First-principles data

* VMn₂NiO₆ in R3: r²SCAN+rVV10 density 5.43 g cm⁻³, formation energy with respect to competing phases 30 meV atom⁻¹, E_coh 5.49 eV/atom, total DOS at the Fermi energy 0.20 per eV per atom
* Al₄InP₅ in R3m, -3% uniaxial strain parallel to [0001]: PBE hole effective mass mh* harmonically averaged over directions 0.389 m_0, total energy per atom referenced to zero strain 8.584 meV atom⁻¹, applied uniaxial stress (σ > 0 for tension) -4.140 GPa
* BiPd₂Te in P-6m2: r2SCAN total magnetic moment per atom 0.0 μB per atom
* BiZr₆Sb in Pm-3: linear response in PBEsol electron-phonon coupling strength 1.29
* Al₂Cu₄Pd in R-3m, wavelength: 800, thickness: 10: PBEsol b* (yellowness/blueness) 21, chroma C* 30, solar absorptance of a flat surface 24 %, light transmittance τv of a layer of thickness 10 nm under daylight illumination 62 %, spectral bandwidth of optical hyperbolicity 0.00 eV, difference in %R between polarizations (λ = 800 nm) 2 points
* Pb₃La in Pm-3m: PBE N(E) within ~0.4 eV of EF 0.636 states/eV per atom
* Lu2Se3 in Fddd, interstitial H: r²SCAN+rVV10, against HSE06's band edges deepest defect level measured from the nearest band edge 0.64 eV, donor ionization energy 0.64 eV, acceptor level of interstitial hydrogen above the valence-band maximum 1.33 eV
* InMnSrH₆ in F-43m: r2SCAN E_form -0.1 eV/atom
* Al₂SbP in P-4m2: HSE06@PBE calculated electronic band gap 1.2 eV
* PtMgH₆ in Fm-3m: r2SCAN E_form -0.1 eV/atom
* sodium molybdate (Na₂MoO₄) in Fd-3m: RPBE E_form -2.0 eV/atom [experimental value: formation enthalpy -1466 kJ/mol, or -2.171 eV/atom (powder, 298.15 K, solution calorimetry in NaOH solution)]
* BeLuF₅ in C2/c: r2SCAN total magnetic moment per atom 0.0 μB per atom
* ZnCdLi in Pnma: r2SCAN atomic volume 17 Å3/atom
* CaCl2 in Fm-3m: HSE06 calculated direct gap Eg^dir 6.27 eV [experimental value: CaCl2 (Pnnm): band gap 10.5 eV (single crystal, XPS and quantum yield)]
* Pb₂InYb₂ in Cmmm: r2SCAN atomic volume 27 Å3/atom
* AlMgSi in Pnma: r2SCAN E_form 0.0 eV/atom